r2SCAN gives LaC6 (space group P63/mmc, #194) a mass density of 4.50 g/cm3, a signed distance to the hull of all other phases (positive above) of -5 meV per atom, an atomisation energy per atom of 7.23 eV/atom and a density of states at the Fermi level of 0.23 per eV per atom. LDA predicts that a 2D sheet of 2H-tungsten(IV) telluride (number of layers: 4) has an energy of cleavage of 0.4 J m-2. vdW-DF-cx gives GeSiC2 (space group P-4m2) (+1% uniaxial strain along [001], other dimensions held) a m_e* of 0.31 m0. Measurements on CuAl (C2/m) find a volume of 14.03 Å³/atom (diffraction). PBEsol gives CuAl (space group P213, #198) a V/N of 13 Å^3/atom. PBEsol gives strontium pernitride (space group I4/mmm, #139) a logarithmic average phonon frequency ω_log of 22.6 meV and a λ_ep⟨(ħω)²⟩ of 505 meV². PBE predicts that Ir3Zn (space group Pm-3m, #221) has a V/N of 14 Å^3/atom. r²SCAN+rVV10 gives CsSiH3 (space group P21/m) a formation energy from the elements of -0.2 eV/atom. Experiment gives KZnP (P63/mmc) a volume of 24.48 Å³/atom (diffraction). LAK predicts that KZnP (space group P-6m2, #187) has a V/N of 25 Å^3/atom. r2SCAN predicts that BaPt (space group P63/mmc, #194) has a solar absorption efficiency of a flat surface of 59 %, a Q_LSP (−ε′/ε″) at 633 nm of 0.00, a R at 633 nm of 32 % and a visible light transmittance of a film 10 nm thick of 54 %. r²SCAN+rVV10 predicts that Ca(SCN)Cl (space group Pnma, #62) has a frequency of the lowest-lying optical mode of 64 cm-1, a highest optical phonon frequency for q → 0 including the nonanalytic term of 2148 cm-1, a total hyperbolic bandwidth of 120 cm-1 and an ω_min of the polar optical modes of 149 cm-1. r2SCAN gives BaEuSi4 (space group I-4m2) a mass density of 4.77 g/cm3, an atomisation energy per atom of 4.26 eV/atom and a density of states at the Fermi level of 0.368 per eV per atom. HSE (25% exact exchange in Si, 33% in Ge) defect energies with mass action gives Ga-doped Ge (10^19.75 cm⁻³) grown at 800 °C a base-10 logarithm of the hole concentration per cm³ of 19.75 and a thermodynamic supersaturation of -0.554 eV.